Computed values

## Ce6CdSi2S14 (space group P3)
DFT (r2SCAN) results
convex hull distance ΔE_hull: 0.0 meV/atom
cohesive energy: 5.18 eV atom⁻¹
D_calc: 4.56 g cm⁻³

## Ba2Mg6ZnGa (space group R-3m)
DFT (r2SCAN) results
C11: 57.3 GPa
C12: 16.1 GPa
C13: 18.9 GPa
C33: 54.8 GPa
C44: 26.3 GPa
C14: -4.2 GPa

## CsNb3O6 (space group R-3, No. 148)
DFT (r2SCAN) results
shear modulus μ: 38 GPa
Young's modulus: 97 GPa

## Cs5AgCl4 (space group I4/mmm, No. 139)
DFT-PBEsol results
lowest q = 0 optical phonon frequency ν_opt (minus sign if imaginary): 15.57 cm^-1

## PdAu6 (space group R-3m, No. 166)
DFT (r2SCAN) results
remark: elastically unstable
C11: 221 GPa
C12: 135 GPa
C13: 110 GPa
C33: 238 GPa
C44: 18.5 GPa
C14: 35.0 GPa

## CrB-type niobium monoboride
DFT (r2SCAN) results
K0: 273 GPa

## Ti3GaCN (space group P-3m1)
DFT (r2SCAN) results
electron occupation of the 2p subshell per carbon atom: 3.3
carbon 2p band centre (filled states only, Fermi level at zero): -3.37 eV
electron occupation of the 2p subshell per nitrogen atom: 4.2
nitrogen 2p band centre (filled states only, Fermi level at zero): -5.66 eV

## Hf2Ni2Cu (space group Immm, No. 71)
DFT (r2SCAN) results
C11: 227 GPa
C12: 145 GPa
C13: 137 GPa
C22: 247 GPa
C23: 105 GPa
C33: 250 GPa

## CaTi2O4-type magnesium chromite
r2SCAN+U, Reuss's bound at 300 K results
K0: 192 GPa
lab value: bulk modulus = 185.4 GPa (with its pressure derivative fixed at 4, by x-ray diffraction under pressure)

## LaNb2Ge2 (space group I4/mmm)
DFT (r2SCAN) results
electron occupation of the 5d subshell per lanthanum atom: 2.1
lanthanum 5d band centre (filled states only, Fermi level at zero): -2.55 eV
electron occupation of the 4f subshell per lanthanum atom: 0.2
lanthanum 4f band centre (filled states only, Fermi level at zero): -1.74 eV
electron occupation of the 4d subshell per niobium atom: 4.3
niobium 4d band centre (filled states only, Fermi level at zero): -1.90 eV

## olivine-type Ca2SiSe4, substitutional Co impurity at the Ca site, site 4a at 0 0 0
r2SCAN+rVV10 with HSE06 band edges results
zero-phonon transition energy for hole capture by the q = -1 defect: 2.38 eV
lattice reorganization energy λ (h⁺ capture, initial q = -1): 0.23 eV
average vibrational quantum for hole capture by a center of charge -1: 35 meV
lower-bound Huang-Rhys factor for capture of a hole by the defect with charge -1: 6.6
classical nonradiative hole-trapping barrier (defect charge -1 before capture): 5.10 eV
vertical emission energy for radiative hole capture by the -1 state: 2.16 eV

## Ca2YSe3 (space group P-3m1, No. 164)
r2SCAN+rVV10 results
light transmittance τv of a 10 nm layer: 93 %
width of the hyperbolic region: 0.55 eV
avg. Im ε_inter for λ from 800 to 2500 nm: 5.2

## SrYCuSeS2 (space group Cmcm, No. 63)
DFT (r2SCAN) results
remark: elastically unstable
C44: -16.0 GPa
C55: 33.5 GPa
C66: 41.9 GPa

## TaPd12In3 (space group P4/mmm, No. 123)
DFT (r2SCAN) results
N(EF): 0.34 per eV per atom

## BiScS2 (space group P3m1)
r2SCAN+rVV10 results
width of the hyperbolic region: 0.97 eV
avg. Im ε_inter for λ from 800 to 2500 nm: 0.95

## Fe3In3Sn4 (space group Im-3m, No. 229)
r2SCAN+DMFT at 600 K with a fixed double counting results
smaller of the magnetic-ion shares of the valence and conduction band edge states in DMFT, taken as 0 when no gap exists or a wide band sets it: 0.00 %

## Tl2YNpCl8 (space group P2/m, No. 10)
r2SCAN+U results
convex hull distance ΔE_hull: 83 meV/atom
D_calc: 4.17 g cm⁻³

## Ba2ReO3N (space group Cmcm)
DFT (r2SCAN) results
abs(m_spin) on Re (SOC): 0.17 Bohr magnetons
total spin mag. moment incl. SO coupling: 0.41 μB per formula unit

## Y2NiRhO6 (space group P21/c), at 300 K
r2SCAN+U results
phonon thermal conductivity along the a axis: 5.4 W/(m·K)
b-direction phonon thermal conductivity kph: 6.1 W/(m·K)
LTC along the c-axis: 5.2 W/(m·K)

## ordered In0.75Ga0.25Sb (space group P-43m, No. 215)
r2SCAN with spin-orbit coupling results
Eg (r2SCAN+SOC): 0.00 eV

## Sr2RhPd3Sb4 (space group P-4m2, No. 115)
DFT (r2SCAN) results
average net Bader charge per Sr atom: 1.44 e
average net Bader charge per Rh atom: -0.66 e
average net Bader charge per Pd atom: -0.69 e
average net Bader charge per Sb atom: -0.04 e

## C10H8Br2CdN2 (space group Pban, No. 50)
r2SCAN+rVV10 results
hole DOS mass mdh: 5.0 m_0
hole effective density of states (Nv) at room temperature: 2.8e+20 cm^-3
E(VB) − E(VB−1): 0.00 eV

## Sr3Cu4Zn4 (space group Immm, No. 71)
DFT (r2SCAN) results
calculated energy gap: 0.0 eV

## Ba2MoO4 (space group Immm, No. 71)
r2SCAN+U results
remark: metallic, and in good metals electrons carry most of the heat
bulk modulus divided by modulus of rigidity: 2.04
longitudinal speed of sound: 5.56 km s⁻¹
sound velocity vT (shear mode): 3.03 km s⁻¹
Debye-averaged speed of sound: 3.38 km s⁻¹
Debye temperature: 401 K
glass limit of κ_lat: 1.0 W/(m·K)